formula & symmetry & case & theory & result & observed \\
\hline
Ba2 Mn1 O6 Ti1 & R-3m, rhombohedral & - & r2SCAN+U & nearest neighbours (Mn–O) 1.90 Å; nearest neighbours (Ti–O) 1.94 Å; nearest neighbours (Ba–O) 2.77 Å & - \\
beta-LiAsSe2 & - & - & hybrid DFT (HSE06) & theoretical band gap 0.92 eV & band gap 1.11 eV (powder) \\
BaMgNi3O8 & R-3m & (0001) surface, no spin & r2SCAN+U & surface energy 0.81 J/m² & - \\
Al2 Cu2 S1 Se3 & C2, monoclinic & - & DFT (r2SCAN) & bulk over shear modulus 2.29; longitudinal sound speed 5.16 km/s; transverse sound speed 2.71 km/s; mean sound speed 3.03 km/s; Debye temperature 328 K; minimum lattice thermal conductivity 0.78 W/(m K) & - \\
Al1 Ba4 Ga1 Ir2 & Pm, monoclinic & - & DFT-PBEsol & density of states within about 0.4 eV of the Fermi level 0.927 states/eV per atom; energy of mixing from Ba2IrAl and Ba2IrGa in the R3m structure -0.785 meV/atom & - \\
NbAg8 & I4/mmm & - & DFT-PBEsol & elastic constant C33 145.8 GPa; elastic constant C44 62.68 GPa; Poisson's ratio (Hill average) 0.389; longitudinal speed of sound in a polycrystal 3.984 km/s; transverse speed of sound in a polycrystal 1.699 km/s; elastic Debye temperature 223.1 K & - \\
Ac1 Br6 Fr2 Li1 & Fm-3m, cubic & - & r2SCAN+rVV10 & electron density of states mass 0.32 m_e; effective density of conduction states at 300 K 4.5e+18 per cm³; distance to the next conduction band 0.25 eV; hole mass 1.9 m_e; hole density of states mass 7.6 m_e; effective density of valence states at 300 K 5.3e+20 per cm³ & - \\
KZn2(BO3)Cl2 & R32 & at 300 K & DFT (r2SCAN) & median speed (heat carriers) 1.7 km/s & - \\
N11 Sc3 Si6 & P4bm, tetragonal & (110) face, atoms: as cut & r2SCAN+rVV10 & surface semilocal ionisation energy 4.48 eV; surface semilocal electron affinity 1.75 eV & - \\
Cs1 Sc4 Se6 & Pmm2, orthorhombic & - & DFT (r2SCAN) & volume 28.3 Å³ per atom & - \\
Fe4Zn3 & I4/mmm & - & DFT (r2SCAN) & mean Bader basin volume (Fe) 12.1 Å³; mean Bader basin volume (Zn) 13.3 Å³ & - \\
SrDy2S4 & Pnma & - & DFT (r2SCAN) & highest polar longitudinal frequency 352 cm-1 & - \\
Cmcm Sr3Sn2O7(100) on Ibam SiS2(010) & - & - & r2SCAN+rVV10 with HSE06 band edges & valence offset (film less substrate) 1.95 eV; conduction offset (film less substrate) 2.20 eV & - \\
CsBe2(BO3)F2 (CBBF) & R32, rhombohedral & - & DFT (r2SCAN) & powder d 0.34 pm/V; largest d with pump and harmonic polarised alike 0.50 pm/V; Miller ratio 0.182 pm/V & - \\
Zr2FeSi2 & P4/mbm & (100) surface, 9.2 Å film & BEEF-vdW & density of states within about 0.2 eV of the Fermi level 0.728 states/eV per atom & - \\
argyrodite Ag8GeS6 & - & aluminum atom occupying a germanium lattice site, under the most favorable growth conditions for the defect & r2SCAN with HSE06 band edges & formation energy with Fermi level at valence band top (charge +1) 0.92 eV; formation energy with Fermi level at valence band top (charge 0) 0.87 eV; formation energy with Fermi level at valence band top (charge -1) 0.93 eV & - \\
Bi2 O2 S3 Sr2 & C2/m, monoclinic & electron transport & r2SCAN + spin-orbit coupling & Seebeck coefficient at 900 K (doping 1e+18 per cm³) -680 μV/K; Seebeck coefficient at 900 K (doping 1e+19 per cm³) -485 μV/K; Seebeck coefficient at 900 K (doping 1e+20 per cm³) -288 μV/K; Seebeck coefficient at 900 K (doping 1e+21 per cm³) -100 μV/K & - \\
hcp Ar & P63/mmc & - & r2SCAN+rVV10 & electron density of states mass 0.55 m_e; effective density of conduction states at 300 K 1e+19 per cm³; distance to the next conduction band 2.70 eV; hole mass 6.9 m_e; hole density of states mass 14 m_e; effective density of valence states at 300 K 1.3e+21 per cm³ & - \\
Ag3 Ga7 & C2/m, monoclinic & - & DFT (r2SCAN) & electrons per atom (filled shells, Ag 4d) 9.7; band centre from the Fermi level (filled shells, Ag 4d) -5.36 eV; electrons per atom (filled shells, Ga 4s) 1.2; band centre from the Fermi level (filled shells, Ga 4s) -5.81 eV; electrons per atom (filled shells, Ga 4p) 2.0; band centre from the Fermi level (filled shells, Ga 4p) -4.15 eV & - \\
Pd6In2P & P-62m & - & DFT (r2SCAN) & mean Bader basin volume (Pd) 16.8 Å³; mean Bader basin volume (In) 15.4 Å³; mean Bader basin volume (P) 12.1 Å³ & - \\
Rb2Ti2O5 (rubidium dititanate) & C2/m, monoclinic & - & r2SCAN+U & volume 16.7 Å³ per atom & - \\
Sc2RhZn & Pmma & - & DFT (r2SCAN) & mean Bader charge (Sc) 1.52 e; mean Bader charge (Rh) -1.81 e; mean Bader charge (Zn) -1.22 e & - \\
Co3 Ta4 & P6/mmm, hexagonal & - & DFT (r2SCAN) & states at Fermi level with spin-orbit coupling 0.98 per eV per atom; cohesive energy with spin-orbit coupling 6.38 eV/atom & - \\
D019 Fe3Ga & - & (10-10) plane strained biaxially by +0.8% & DFT-PBEsol & lowest optical phonon at the zone centre (negative if imaginary) 137.2 cm⁻¹ & - \\
half-Heusler titanium nickel tin & - & (111) face, Ti termination above Ni, from the bulk band edges & DFT (r2SCAN) & surface electron affinity 3.26 eV & - \\
Ga3 Hf4 Pd1 & Pmm2, orthorhombic & - & DFT (r2SCAN) & electrons per atom (filled shells, Hf 5d) 2.9; band centre from the Fermi level (filled shells, Hf 5d) -2.01 eV; electrons per atom (filled shells, Pd 4d) 9.1; band centre from the Fermi level (filled shells, Pd 4d) -4.25 eV; electrons per atom (filled shells, Ga 4s) 1.0; band centre from the Fermi level (filled shells, Ga 4s) -6.95 eV & - \\
RhPt6Cu2 & P42/mnm & - & DFT (r2SCAN) & plasma frequency 3.05 eV; rms Fermi velocity 2.18 ×10⁵ m/s; resistivity times mean free path 13.3 ×10⁻¹⁶ Ω m²; lowest plasma frequency 2.91 eV; highest plasma frequency 3.12 eV; resistivity times mean free path along best axis 13.0 ×10⁻¹⁶ Ω m² & - \\
La4GeSeS2 & P2/m & - & r2SCAN+rVV10 & theoretical band gap 0.00 eV & - \\
La2 Ru2 Si1 & C2/c, monoclinic & - & DFT (r2SCAN) & resistivity times mean free path along worst axis 37.0 ×10⁻¹⁶ Ω m² & - \\
Mo2 Si8 Ti1 W1 & Pmmm, orthorhombic & - & DFT (r2SCAN) & density of states within about 0.4 eV of the Fermi level 0.231 states/eV per atom & - \\
RbPbPS4 & Pnma & - & r2SCAN+rVV10 & electron density of states mass 1.9 m_e; effective density of conduction states at 300 K 6.7e+19 per cm³; distance to the next conduction band 0.00 eV; hole mass 4.2 m_e; hole density of states mass 12 m_e; effective density of valence states at 300 K 9.9e+20 per cm³ & - \\
Cd1 In2 S1 Se3 & P1, triclinic & - & r2SCAN+rVV10 & electron mass (at 11° from [1−10]) 0.15 m_e; electron mass (at 10° from [111]) 0.16 m_e; electron mass (at 12° from [11−1]) 0.20 m_e & - \\